DFT results

Formula & Symmetry & System & Method & Phonon-limited resistivity at 300 K [μΩ cm] & experimental value \\
\hline
LaRuSi3 & I4mm & - & GGA-PBEsol & 23.1 & - \\
L12 Al$_3$Sc & - & - & GGA-PBEsol & 6.4 & - \\
cubic AlHf$_2$Tc & Fm$\bar{3}$m, cubic & - & GGA-PBEsol & 40.6 & - \\
NaIrH3 & Pm-3m & - & GGA-PBEsol & 1.3 & - \\
V2AlC MAX phase & P63/mmc & at 3 GPa & GGA-PBEsol & 16.0 & V2AlC (P63/mmc) at ambient pressure: resistivity 25 μΩ cm (300 K) \\
B1 CTi & - & - & r²SCAN & 11.8 & resistivity 68 μΩ cm (face-centred cubic, 298 K) \\
cubic Mo$_2$NbW & Fm$\bar{3}$m, cubic & - & r²SCAN & 5.1 & - \\
tetragonal AuBaGe$_3$ & I4mm, tetragonal & - & r²SCAN & 20.2 & - \\
tetragonal Li$_2$NiSn$_2$ & I4$_1$/amd, tetragonal & - & r²SCAN & 12.8 & - \\
tetragonal Cu$_2$Sc & I4/mmm, tetragonal & - & r²SCAN & 12.7 & - \\
W & Im-3m & +2% biaxial strain in the (111) plane, other dimensions held & r²SCAN & 6.1 & unstrained W (Im-3m): resistivity 5.51 μΩ cm (293 K, wire) \\
tetragonal AuTh$_{2}$N$_{2}$ & I4/mmm & - & GGA-PBEsol & 23.6 & - \\
Cu & Fm-3m & -1.5% biaxial strain in the (001) plane & GGA-PBEsol & 1.6 & unstrained Cu (fcc, Fm-3m): resistivity 1.69 μΩ cm \\
perovskite-type BRh$_3$Y & Pm$\bar{3}$m, cubic & - & GGA-PBEsol & 20.7 & - \\
YThB4C2 & Pmm2 & - & r²SCAN & 21.1 & - \\
cubic Pd & Fm$\bar{3}$m, cubic & -3% biaxial strain in the (001) plane & r²SCAN & 9.6 & unstrained Pd (Fm-3m): resistivity 10.54 μΩ cm (polycrystal, 293 K, handbook value) \\